Calculated properties

| Crystal | Symmetry | experimental value | Theory | Result |
|---|---|---|---|---|
| PrScO3 | Pnma | a = 5.78, b = 8.024, c = 5.607 Å (orthorhombic perovskite, Pnma setting, powder X-ray diffraction, on the paper's own axes) | vdW-DF2 | lattice constant a 5.935 Å; lattice constant b 8.223 Å; lattice constant c 5.725 Å |
| La11Au4In9 | Cmmm | - | r²SCAN | computed band gap with spin-orbit coupling 0.00 eV |